Simulation summary

CrUSe3 (Pnma) was studied in DFT (r2SCAN), where its total magnetic moment per atom equals 1.20 μB per atom.

An aluminum dopant on a magnesium site (Al_Mg) in Mg2ZnP2 (P3m1) (on the 1a site, fractional coordinates 0, 0, 0) was studied in hybrid DFT (HSE06), where its transition level ε(0/1+) measured from the VBM equals 1.65 eV and its transition level ε(0/1+) measured down from the CBM equals 0.00 eV.

ScMgZnSn (Pmmm) was studied in DFT (r2SCAN), where its incompressibility equals 69 GPa.

In the lab, ZrO2 (P21/c) shows a bulk modulus of 159 GPa (powder, 298 K, synchrotron X-ray diffraction under hydrostatic pressure). Within DFT (LDA), baddeleyite (ZrO2) is found to have an incompressibility of 184 GPa.

V6RuRh (Cmmm) was studied in DFT (r2SCAN), where its C44 equals 137 GPa, its C55 equals 72.1 GPa and its C66 equals 70.4 GPa.

Within DFT (r2SCAN), Ag2ZnGeTe4 (I-4) (shear strain of +3.6% between the [100] and [001] directions) is found to have a lowest optical-branch frequency at the BZ center (negative for an imaginary mode) of 27.42 cm-1.

In the lab, BiOCl (P4/nmm) shows a formation enthalpy of -87.3 kcal/mol (298 K). Within HSE06+D3, tetragonal BiOCl (P4/nmm) is found to have a formation energy from the elements of -1.35 eV per atom.

Ba2NiRhGa6 (R-3m) was studied in DFT (r2SCAN), where its plasma energy equals 2.25 eV, its vF,rms equals 3.26 ×10⁵ m/s, its electrical resistivity times electron MFP equals 34.8 ×10⁻¹⁶ Ω m², its ωp,min equals 2.10 eV, its ωp,max equals 2.32 eV and its ρλ product along the best axis equals 34.3 ×10⁻¹⁶ Ω m².

Ti3Te (P63/mmc) was studied in DFT (PBEsol), where its formation energy from the elements equals -0.33 eV per atom.

Ca2Ta2O7 (P21) was studied in DFT (r2SCAN), where its mass per unit volume equals 6.55 g cm⁻³.

ordered Ga0.5Al0.5Sb (P-4m2) was studied in hybrid DFT (HSE06), where its theoretical minimum direct band gap equals 1.22 eV.

Positive charge carriers (holes) in Nb2Ru3Sn2 (R3m) was studied in HSE06 with spin–orbit coupling, where its Seebeck coefficient at 900 K and a carrier concentration of 1e+18 cm⁻³ equals -23 uV/K, its Seebeck coefficient at 900 K and a carrier concentration of 1e+19 cm⁻³ equals 442 uV/K, its Seebeck coefficient at 900 K and a carrier concentration of 1e+20 cm⁻³ equals 321 uV/K and its Seebeck coefficient at 900 K and a carrier concentration of 1e+21 cm⁻³ equals 141 uV/K.

Within DFT (r2SCAN), Zr6Ni2N (C2/m) is found to have a mean atoms-in-molecules (AIM) basin volume for Zr of 17.8 Å^3, a mean atoms-in-molecules (AIM) basin volume for Ni of 21.5 Å^3 and a mean atoms-in-molecules (AIM) basin volume for N of 12.2 Å^3.

Within AK13, ZnAlPO (Pca21) is found to have a hole conductivity effective mass (directional harmonic mean) of 1.015 mₑ.

Within r²SCAN shifted to the HSE06 gap, beta-BiNbO4 is found to have a direct-transition absorption onset at α = 1 × 10⁴ cm⁻¹ of 4.03 eV, a theoretical onset energy in excess of the band gap Eg of 0.18 eV, a direct-transition absorption onset at α = 10 × 10⁴ cm⁻¹ of 4.40 eV, an α_dir(589 nm) of 0.00 per μm and an ideal solar cell efficiency for a 0.5 μm thick absorber with direct absorption only of 0.0 %.

Cu3WO6 (Pa-3) was studied in r²SCAN+U, where its Néel temperature TN equals 22 K, its mean-field ordering temperature equals 70 K, its Curie-Weiss temperature θCW equals -65 K, its spin-wave bandwidth equals 39 meV and its largest spin-wave velocity equals 5.3 km s⁻¹.

Within r²SCAN+rVV10, RaIF (P4/nmm) is found to have a C11 of 59.6 GPa, a C12 of 25.4 GPa, a C13 of 27.2 GPa, a C33 of 40.9 GPa, a C44 of 19.2 GPa and a C66 of 25.1 GPa.

Fe3Ni13 (P-6m2) was studied in DFT (r2SCAN), where its number of electrons in occupied 3d states per Fe atom equals 6.6, its occupied Fe 3d band centre relative to EF equals -3.63 eV, its number of electrons in occupied 3d states per Ni atom equals 8.8 and its occupied Ni 3d band centre relative to EF equals -2.40 eV.

Within DFT (PBEsol), ZrPdGe2 (P4/nmm) (keeping the ZrCoGe2 lattice) is found to have a R at 589 nm of 64.14 %, a refractive index at 589 nm of 2.989, an imaginary refractive index (589 nm) of 4.175, a refractive index at 193 nm of 1.637 and an imaginary refractive index (193 nm) of 2.228.

Zn2VO4 (Imma) (T = 300 K) was studied in r²SCAN+U, where its a-axis κph within one 100 nm crystallite equals 5.8 W/m·K, its phonon thermal conductivity in the b direction inside one 100 nm grain equals 3.7 W/m·K and its c-axis κph within one 100 nm crystallite equals 3.9 W/m·K.

A sulfur interstitial (S_i) in InSbS3 (Pnma) was studied in r²SCAN+rVV10 with HSE06 band edges (remark: further charges may be stable), where its transition level ε(0/2+) measured from the VBM equals 0.96 eV, its transition level ε(0/2+) measured down from the CBM equals 1.18 eV, its transition level ε(2−/0) measured from the VBM equals 2.12 eV and its transition level ε(2−/0) measured down from the CBM equals 0.01 eV.

Ti4AuInC2 (P-6m2) was studied in DFT (r2SCAN), where its cell volume per atom equals 14.4 A^3/atom.

A fluorine dopant on a tellurium site (F_Te) in ordered Mg0.25Hg0.75Te (P-43m) (under the most favorable growth conditions for the defect) was studied in r²SCAN+rVV10 with HSE06 band edges, where its defect formation energy E^f for a mid-gap Fermi level equals 1.91 eV.

Within r²SCAN+rVV10, monoclinic In6S7(100) covered by cubic NiAl(110) is found to have a minimum interfacial distance of 2.23 Å and an interface dipole Δ of 0.18 eV.